{"formula": "c-Zr3N4", "sg": "I-43d", "xc": "PBEsol", "remark": "without LO-TO splitting", "ω_max(Γ) [1/cm]": 651}
{"formula": "Ti₃Co₅", "sg": "#65", "xc": "r2SCAN", "elongation of the crystal's equilibrium form": 1, "degree of flatness of the equilibrium particle shape": 1.013, "Wulff-averaged surface energy [J/m^2]": 2.43, "formation energy of a 5 nm nanoparticle [eV per atom]": -0.038, "sphericity of the Wulff shape": 0.95}
{"formula": "TiTaN3", "sg": "Ibca", "xc": "r²SCANh", "theoretical min. direct gap [eV]": 1.30, "theoretical electronic band gap E_g with SOC included [eV]": 1.29, "density [g/cm^3]": 8.18, "formation energy with respect to competing phases [meV atom⁻¹]": 37}
{"formula": "Mg₈Au", "sg": "#139", "xc": "r2SCAN", "remark": "metallic, and in good metals electrons carry most of the heat", "Pugh's ratio B/G": 3.19, "P-wave velocity V_P [km s⁻¹]": 4.41, "S-wave velocity V_S [km s⁻¹]": 2.07, "average speed of sound [km s⁻¹]": 2.33, "θ_D [K]": 252, "minimum lattice contribution to the thermal conductivity [W/(m·K)]": 0.63}
{"formula": "La₅AuSe₈", "sg": "#82", "xc": "r²SCAN+rVV10", "theoretical electronic band gap [eV]": 1.04}
{"formula": "CeNiSn₃", "sg": "#65", "xc": "r2SCAN", "avg. Bader vol. (Ce) [Å³]": 23.1, "avg. Bader vol. (Ni) [Å³]": 16.4, "avg. Bader vol. (Sn) [Å³]": 26.9}
{"formula": "Cs2CuCl4", "sg": "Pnma", "xc": "r²SCAN+rVV10", "magnetic moment [μB per atom]": 0.07, "experiment": "Cs2CuCl4 (I4/mmm): saturation moment per atom = 0.1457 μB (along c, 2 K, magnetometry)"}
{"formula": "Ca₂AuAs", "sg": "#225", "xc": "HSE06", "ε_∞": 27.3, "refractive index n": 5.23, "optical anisotropy Δn": 0.000, "below-bandgap Fresnel reflectance": 0.461, "electronic polarizability [Å³ per formula unit]": 20.2}
{"formula": "KH(100) covered by Nb₃B₂(100)", "xc": "r²SCAN+rVV10", "remark": "this method failed a lab check: work of separation", "work of separation per unit area [J/m^2]": 1.18}
{"formula": "ordered TiSnS₂.₅Se₁.₅", "sg": "#8", "case": "P_S (site 3 of 4), substituted fraction x = 1/10", "xc": "PBEsol", "energy of substitution [eV]": 1.81}
{"formula": "LaCu₁₀In", "sg": "#47", "xc": "r2SCAN", "interband ε_2 at 3 eV": 10, "interband ε_2 at 5 eV": 5.6}
{"formula": "InSiTe₂S", "sg": "#5", "case": "under 2 GPa pressure", "xc": "HSE06+D3(BJ)", "wavenumber of the lowest-lying optical phonon at the Brillouin zone centre (negative if imaginary) [1/cm]": 34.14}